Simulation summary

r2SCAN+rVV10 gives Cs<sub>4</sub>SbCl [P4/mmm] a volume of 53.2 Å³/atom.
MACE-MPA-0 (machine-learned potential) gives Cu<sub>2</sub>CoTi [P4mm] a volume of 12.7 Å³/atom.
Measurements on unstrained GaAs (F-43m) find a volume of 22.59 Å³/atom (diffraction). DFT (r2SCAN) predicts that zinc blende GaAs (under biaxial strain of -1.2% in the (001) plane) has a volume of 22.6 Å³/atom.
DFT (r2SCAN) predicts that Y3Tl5 [Cmcm] has a volume of 26.7 Å³/atom.
DFT (r2SCAN) predicts that Zn<sub>2</sub>OsH<sub>6</sub> [R-3] has a volume of 9.5 Å³/atom.
DFT-PBE predicts that NbVC2 [R-3m] has a volume of 10.2 Å³/atom.
DFT-PBEsol predicts that AlBP2 [P3m1] has a volume of 15.8 Å³/atom.
When TiB2 (P6/mmm) is measured, the volume is 8.55 Å³/atom (diffraction). DFT-PBEsol gives AlB2-type TiB2 [P6/mmm] a volume of 8.4 Å³/atom.
DFT (r2SCAN) gives Lu<sub>5</sub>BCF [P-3m1] a volume of 19.4 Å³/atom.
DFT-PBE gives ZnBeS2 [P41212] a volume of 17.9 Å³/atom.
r2SCAN+U gives CrAlLi<sub>6</sub>O<sub>4</sub>F<sub>4</sub> [P2/c] a volume of 8.2 Å³/atom.
r2SCAN+rVV10 predicts that AlKPo<sub>2</sub> [I4/mcm] has a volume of 34.1 Å³/atom.